DFT results

Formula & Symmetry & Functional & Spin moment at the Ni site [μ_B] & observed \\
\hline
olivine-type LiNiPO$_4$ & - & DFT-r2SCAN & 1.67 & ordered moment = 2.2 μB (olivine, for Ni) \\
Ni31Si12 & P321 & rev-vdW-DF2 & 0.00 & - \\
trirutile NiTa$_2$O$_6$ & - & r2SCAN+D3 & 1.65 & ordered moment = 1.93 μB (tri-rutile, for Ni, 2 K, neutron powder diffraction) \\